Calculated properties

Task: estimate the r²SCAN+rVV10 result for K2 Sb1 Te4 Tm1 (P2/m, monoclinic).
Answer: atomic volume 34.6 Å^3/atom

Q: What does DFT (r2SCAN) give for Cu2CdSiO4 (I-42m)?
A: The atomic volume is 12.0 Å^3/atom.

Q: What does DFT (r2SCAN) give for AgBO2 (Cc)?
A: The atomic volume is 14.3 Å^3/atom.

Q: What does DFT (PBEsol) give for K2NaH2F (Cm) (+1.2% biaxial strain in the (001) plane)?
A: The atomic volume is 18.5 Å^3/atom.

Task: estimate the DFT (r2SCAN) result for a random substitutional alloy of Nb3Te0.25Rh0.75 (Pm-3n, cubic).
Answer: atomic volume 17.4 Å^3/atom

Q: What does DFT (PBEsol) give for TiAuZn2 (P4/mmm)?
A: The atomic volume is 15.3 Å^3/atom.

Task: estimate the BLYP result for Ba1 Rh6 Si4 (P-6m2, hexagonal).
Answer: atomic volume 16.3 Å^3/atom

Task: estimate the DFT (r2SCAN) result for As1 Co1 Te1 (Pbca, orthorhombic).
Answer: atomic volume 18.2 Å^3/atom

Task: estimate the DFT (PBEsol) result for Cl6 I1 Rb1 (R-3m, rhombohedral) (remark: doubtful: two programs disagree under PBEsol).
Answer: atomic volume 30.6 Å^3/atom

Task: estimate the DFT (r2SCAN) result for Ca2 N2 S1 (C2/c, monoclinic).
Answer: atomic volume 17.4 Å^3/atom

Q: What does r²SCAN+rVV10 give for Cu1 La1 S2 Sr1 Te1 (Cmcm, orthorhombic)?
A: The atomic volume is 27.6 Å^3/atom.

Task: estimate the DFT (r2SCAN) result for La4 N5 Zr1 (I4, tetragonal).
Answer: atomic volume 17.2 Å^3/atom

Q: What does hybrid DFT (HSE06) give for Hg2CdZnO4 (I-42m)?
A: The atomic volume is 15.7 Å^3/atom.

Q: What does DFT (PBEsol) give for 27R-SiC (R3m) (-0.8% biaxial strain in the (0001) plane)?
A: The atomic volume is 10.2 Å^3/atom.
As measured, unstrained SiC (27-layer polytype, R3m) has a volume of 10.34 Å³/atom (diffraction).

Task: estimate the DFT (r2SCAN) result for Ga4 Sn1 Zn4 (C2/m, monoclinic).
Answer: atomic volume 17.7 Å^3/atom

Q: What does SevenNet-l3i5+D3(BJ) (machine-learned potential) give for F3 K3 O3 Te1 (R3, rhombohedral)?
A: The atomic volume is 17.3 Å^3/atom.